DFT results

Ca₉As₃N₂ (P3̄m1) / r2SCAN meta-GGA / energy above the convex hull: 105 meV atom⁻¹ / atomisation energy per atom: 3.71 eV/atom / DOS at the Fermi level: 0.22 per eV per atom / bare electronic specific heat coefficient γ: 7.3 mJ/(mol K²) / crystal density: 3.14 g/cc
AlNi₈Lu₃ (P6₃/mmc) / r2SCAN meta-GGA / energy above the convex hull: 13 meV atom⁻¹ / atomisation energy per atom: 4.95 eV/atom / DOS at the Fermi level: 0.72 per eV per atom / bare electronic specific heat coefficient γ: 20.4 mJ/(mol K²) / crystal density: 10.17 g/cc
Mo6SnPt (Pm-3) / r2SCAN meta-GGA / mean linear thermal expansivity at 300 K: 5.951 ×10⁻⁶ K⁻¹ / average Grüneisen parameter at 300 K: 1.904 / C_p(300 K): 188.64 J/(mol K) / entropy (298.15 K): 245.44 J/(mol K)
RhCaSi₂ (Pnma) / r2SCAN meta-GGA / energy above the convex hull: 51 meV atom⁻¹ / atomisation energy per atom: 4.98 eV/atom / DOS at the Fermi level: 0.45 per eV per atom / bare electronic specific heat coefficient γ: 4.28 mJ/(mol K²) / crystal density: 4.61 g/cc
AlGa₈Zn₅ (I4̄) / r2SCAN meta-GGA / energy above the convex hull: 89 meV atom⁻¹ / atomisation energy per atom: 2.32 eV/atom / DOS at the Fermi level: 0.28 per eV per atom / bare electronic specific heat coefficient γ: 9.2 mJ/(mol K²) / crystal density: 6.26 g/cc
In₃CuRh₂Mg₃ (P6̄2m) / r2SCAN meta-GGA / energy above the convex hull: 77 meV atom⁻¹ / atomisation energy per atom: 3.32 eV/atom / DOS at the Fermi level: 0.37 per eV per atom / bare electronic specific heat coefficient γ: 7.92 mJ/(mol K²) / crystal density: 7.13 g/cc
AlTiZrHfN (Amm2), SL with (m, n) = (1, 1) / PBEsol+DMFT / coefficient of the T-linear term in the electronic heat capacity: 6.935 mJ/(mol K²)
amorphous Sb30Ga23Te47 / r2SCAN+rVV10 (remark: a learned potential made the glass) / S_vib(300 K): 5.56 k_B per atom / ZPE: 20.2 meV atom⁻¹
LaNi4Sn12 (Im-3) / r2SCAN meta-GGA / energy above the convex hull: 38 meV atom⁻¹ / atomisation energy per atom: 3.84 eV/atom / DOS at the Fermi level: 0.40 per eV per atom / bare electronic specific heat coefficient γ: 15.8 mJ/(mol K²) / crystal density: 7.71 g/cc / spin-orbit-corrected formation energy per atom: -0.208 eV/atom
SnRuU (P6̄2m) / r2SCAN meta-GGA / energy above the convex hull: 0.0 meV atom⁻¹ / atomisation energy per atom: 5.41 eV/atom / DOS at the Fermi level: 0.55 per eV per atom / bare electronic specific heat coefficient γ: 3.93 mJ/(mol K²) / crystal density: 12.15 g/cc / spin-orbit-corrected formation energy per atom: -0.434 eV/atom [observed: Sommerfeld coefficient = 50.1 mJ/(mol K²) (Fe2P type)]
Cd₂Nb₃ (Fmmm) / PBEsol+DMFT / coefficient of the T-linear term in the electronic heat capacity: 6.805 mJ/(mol K²)
Ni₇Pt (P6̄m2) / PBEsol+DMFT / coefficient of the T-linear term in the electronic heat capacity: 137.92 mJ/(mol K²)
Mn₃NiNa₄S₈ (R3̄m) / r2SCAN meta-GGA / energy above the convex hull: 25 meV atom⁻¹ / atomisation energy per atom: 3.67 eV/atom / DOS at the Fermi level: 0.26 per eV per atom / bare electronic specific heat coefficient γ: 9.9 mJ/(mol K²) / crystal density: 3.31 g/cc
IrLaSr (P2₁/m) / r2SCAN meta-GGA / energy above the convex hull: 23 meV atom⁻¹ / atomisation energy per atom: 4.79 eV/atom / DOS at the Fermi level: 0.43 per eV per atom / bare electronic specific heat coefficient γ: 3.00 mJ/(mol K²) / crystal density: 7.21 g/cc / spin-orbit-corrected formation energy per atom: -0.480 eV/atom
Zr4SnSiC2 (P-6m2) / r2SCAN meta-GGA / energy above the convex hull: 101 meV atom⁻¹ / atomisation energy per atom: 6.60 eV/atom / DOS at the Fermi level: 0.31 per eV per atom / bare electronic specific heat coefficient γ: 5.92 mJ/(mol K²) / crystal density: 6.49 g/cc / spin-orbit-corrected formation energy per atom: -0.858 eV/atom
W (Pm-3n) / r2SCAN meta-GGA / vib. entropy (50 K): 2.6 J/(mol K) / vib. entropy (100 K): 10.7 J/(mol K) / vib. entropy (200 K): 24.5 J/(mol K) / vib. entropy (298 K): 33.8 J/(mol K) / vib. entropy (600 K): 50.8 J/(mol K) / vib. entropy (1000 K): 63.4 J/(mol K) [observed: W (Im-3m): standard entropy = 33.47 J/(mol K) (298.15 K)]
CuCoTi₄ (P4/mmm), (110) biaxial strain, ε = -0.5% / PBEsol+DMFT / coefficient of the T-linear term in the electronic heat capacity: 13.344 mJ/(mol K²)
IrRu₂W (Cmcm) / PBEsol+DMFT / coefficient of the T-linear term in the electronic heat capacity: 6.888 mJ/(mol K²)
VSc₃O (P4/mmm) / r2SCAN meta-GGA / energy above the convex hull: 66 meV atom⁻¹ / atomisation energy per atom: 5.14 eV/atom / DOS at the Fermi level: 0.50 per eV per atom / bare electronic specific heat coefficient γ: 5.95 mJ/(mol K²) / crystal density: 3.81 g/cc
VAgCaO₄ (Pnma) / r2SCAN meta-GGA / heat capacity at constant volume (50 K): 34.3 J/(mol K) / heat capacity at constant volume (100 K): 72.1 J/(mol K) / heat capacity at constant volume (200 K): 115.5 J/(mol K) / heat capacity at constant volume (298 K): 137.2 J/(mol K) / heat capacity at constant volume (600 K): 161.7 J/(mol K) / heat capacity at constant volume (1000 K): 169.4 J/(mol K)
BeCdS₂ (P4̄m2) / r2SCAN meta-GGA / heat capacity at constant volume (50 K): 20.0 J/(mol K) / heat capacity at constant volume (100 K): 41.6 J/(mol K) / heat capacity at constant volume (200 K): 72.0 J/(mol K) / heat capacity at constant volume (298 K): 84.8 J/(mol K) / heat capacity at constant volume (600 K): 95.6 J/(mol K) / heat capacity at constant volume (1000 K): 98.4 J/(mol K)
Sn₂Ni₃Sc₂ (R3m) / r2SCAN meta-GGA / energy above the convex hull: 1 meV atom⁻¹ / atomisation energy per atom: 4.68 eV/atom / DOS at the Fermi level: 0.60 per eV per atom / bare electronic specific heat coefficient γ: 9.87 mJ/(mol K²) / crystal density: 7.14 g/cc / spin-orbit-corrected formation energy per atom: -0.605 eV/atom
Cu₂YLaO₂S₂ (P4mm) / r2SCAN meta-GGA / heat capacity at constant volume (50 K): 55.2 J/(mol K) / heat capacity at constant volume (100 K): 107.2 J/(mol K) / heat capacity at constant volume (200 K): 157.6 J/(mol K) / heat capacity at constant volume (298 K): 176.8 J/(mol K) / heat capacity at constant volume (600 K): 193.6 J/(mol K) / heat capacity at constant volume (1000 K): 197.6 J/(mol K)
hexagonal RuScSi / PBEsol+DMFT / coefficient of the T-linear term in the electronic heat capacity: 2.211 mJ/(mol K²) [observed: RuScSi (Pnma): Sommerfeld coefficient = 12.09 mJ/(mol K²) (from 1.8 to 6 K, from the heat capacity, on a polycrystal)]